First-principles data

Crystal, Symmetry, Case, Method, Remark, Result, experimental value
hexagonal Nb2RhV3, P63/mmc, -, r2SCAN meta-GGA, -, interband ε_2 at 3 eV 18; interband ε_2 at 5 eV 12, -
tetragonal InTiZnZr, P4mm, -, r2SCAN meta-GGA, -, average interband dielectric loss factor ε″ over the 800–2500 nm band 34, -
θ-Al2O3, C2/m, -, r2SCAN+rVV10, -, calculated bandgap 5.54 eV, band gap = 7.4 eV (θ)
rhombohedral AuFe, R-3m, -, r2SCAN+SOC, -, density of states N(E) averaged over approximately E_F ± 0.2 eV 0.811 states/eV per atom; highest spin moment of any atom 3.125 Bohr magnetons; magnitude of the largest atomic orbital magnetic moment 0.074 Bohr magnetons; energy per atom referenced to the P4/mmm structure 113.7 meV per atom, "AuFe (P4/mmm): ordered moment = 2.5 μB (film, for Fe)"
hexagonal Ba3CrS5, P63/mcm, (0001)-oriented surface, r2SCAN meta-GGA, -, surface energy σ 0.65 J m⁻², -
Ba2In2O5, P4/mmm, "Ge substituting for In, 25% Ge", r2SCAN meta-GGA, doubtful, total spin magnetic moment of the cell 0.375 Bohr magnetons; highest spin moment of any atom 0.033 Bohr magnetons, -
δ-Y2S3, P21/m, holes, HSE06 + spin-orbit coupling, -, largest ratio of power factor to scattering time at 300 K 2.8 ×10¹⁰ W/(m K² s); largest ratio of power factor to scattering time at 600 K 6.0 ×10¹⁰ W/(m K² s); largest ratio of power factor to scattering time at 900 K 10 ×10¹⁰ W/(m K² s), -
orthorhombic BeSSeTe2Zn3, Pmm2, -, vdW-DF3-opt2, -, "harmonic average of the effective mass of holes over crystal directions 0.246 m₀; energy of mixing ΔE_mix (reference states: BeZn3SeTe3 and BeZn3SeS3, both in space group Pmm2) 34.96 meV per atom", -
hilgardite-1A (Ca2B5O9Cl·H2O), -, -, r2SCAN meta-GGA, signs depend on the cell's orientation, ionic Pockels tensor component r51^ion -2.15 pm/V; ionic Pockels tensor component r61^ion -1.72 pm/V; ionic Pockels tensor component r13^ion -0.76 pm/V; ionic Pockels tensor component r42^ion -0.73 pm/V; ionic Pockels tensor component r11^ion -0.53 pm/V; ionic Pockels tensor component r23^ion -0.65 pm/V, -
orthorhombic CuSe3ThTl, Cmcm, Th on the Cu site (Th_Cu), r2SCAN+rVV10 with HSE06 band edges, -, (2+/3+) triple donor level above the valence band 0.96 eV; (2+/3+) triple donor level below the conduction band 1.30 eV; (+/2+) double donor level above the valence band 1.53 eV; (+/2+) double donor level below the conduction band 0.73 eV, -
orthorhombic Mg2Zn5, Ibam, -, r2SCAN meta-GGA, -, NN Zn–Zn separation 2.53 Å; shortest Mg–Zn distance 2.78 Å, -
cubic GaRh2Zn, Fm-3m, -, r2SCAN meta-GGA, -, shortest Rh–Ga distance 2.59 Å; shortest Rh–Zn distance 2.59 Å, -
cubic Ga5MgO8, F-43m, "(111)-oriented surface, terminated by Ga over Mg and, on the other side, terminated by Ga over 3 O", r2SCAN meta-GGA, -, average surface energy 0.32 J m⁻²; average tensile surface stress (τ_11 + τ_22)/2 1.9 N/m, -
orthorhombic Al10MgRu2, Cmcm, -, r2SCAN meta-GGA, -, average volume per atom 15.9 Å³ per atom, -
trigonal CGe2NV4, P-3m1, -, r2SCAN meta-GGA, -, reflectance at 450 nm 46 %; reflectance at 550 nm 51 %; reflectance at 633 nm 54 %; reflectance at 650 nm 55 %, -
Fm-3m Pd(111) on C2/c Y2MoO6(110), -, -, r2SCAN+rVV10, -, shortest interfacial contact distance 2.10 Å; interface dipole barrier -0.46 eV, -